Computed values

Calculations on Au3Cd5 [I4/mcm] with r²SCAN yield an average volume per atom of 19.8 A^3/atom. In experiments on it, the volume is 19.25 Å³/atom (diffraction).
Calculations on V₄SiAs₂ [No. 140] with r²SCAN yield a zz component of the As electric-field-gradient tensor in its principal axis system of 4.98 ×10²¹ V/m², a quadrupole asymmetry parameter for arsenic of 0.55, an As NQCC (absolute value) of 37.5 MHz and a highest zero-field quadrupole resonance frequency of the As nuclei of 19.7 MHz.